Calculated properties

HSE06@PBE gives AlAs a computed band gap of 2.09 eV. In experiments on it, the band gap is 2.16 eV.
DFT (r2SCAN) gives BaCuTe₂ (P2₁/c) a magnetization M of 0.00 μB per atom.
r2SCAN+rVV10 gives Li₃Al₂ (R3̄m) a magnetization M of 0.00 μB per atom.
PBEsol+DMFT at 600 K with a fixed double counting, paramagnetic gives TiNi₄As₂ (P4₂/mnm) (double counting: fixed, kelvin: 600) a band gap of the paramagnetic state from DMFT of 0.0 eV, a m*/m_band (DMFT) of 1.4, a γ_DMFT per f.u. of 25.0 mJ/(mol K²), a largest long-lived local moment along one axis in paramagnetic DMFT of 0.3 μ_B and a largest equal-time local moment along one axis in DMFT of 1.66 μ_B.
r2SCAN+rVV10 gives Mo2Se3S (P-6m2) a formation energy from the elements of -0.79 eV per atom.
hybrid DFT (HSE06) gives HfCuPO (P4/nmm) a formation energy from the elements of -1.71 eV per atom.
DFT (r2SCAN) gives NaAuF₄ (P4/mbm) an εs of 5.2.
DFT (r2SCAN) predicts that Ti₄CuH₅ (I4̄m2) has a formation energy from the elements of -0.41 eV per atom.
WC predicts that Ga_Cu in CuZnSe₂ (R3m) (on 1 of 7 sublattice sites) (remark: doubtful: it includes the strain energy of another functional's geometry) has a substitution energy of -2.03 eV.
Boltzmann equation in PET-OMAD (on a structure that the potential relaxed and DFT didn't) gives BaSrTi₂N₄ (P4mm) (temperature: 300) an average lattice thermal conductivity at 300 K from the Boltzmann transport equation with a machine-learned potential of 5.10 W/m-K, a MLIP-BTE lattice thermal conductivity κL in the best-conducting direction at 300 K of 6.00 W/m-K, a Boltzmann-transport lattice thermal conductivity κl along the poorest-conducting direction at 300 K from a machine-learned force field of 3.30 W/m-K, a lattice thermal conductivity anisotropy ratio κ_max/κ_min at 300 K (BTE, machine-learned potential) of 1.82, an isotopically pure mean κL at 300 K (MLIP, BTE) of 5.10 W/m-K and a mean frequency-normalised phonon linewidth at 300 K from MLIP-based Boltzmann transport of 2.1 %.
DFT (r2SCAN) predicts that Li₂MnPt₂ (I4/mmm) has a volumetric mass density of 10.99 g/cc, an energy above the lowest-energy combination of other phases of 59 meV atom⁻¹, a cohesion energy of 4.13 eV per atom and a total density of states (TDOS) at EF of 0.29 per eV per atom.
SevenNet-0 (machine-learned potential) gives a free-standing 2D crystal of ZrSnSe₄ (uniaxial ΔL/L0 = +2.4% along the in-plane direction orthogonal to a shortest lattice vector) a strain energy of 2.207 meV atom⁻¹ and a uniaxial membrane stress (negative in compression) of 0.696 N/m.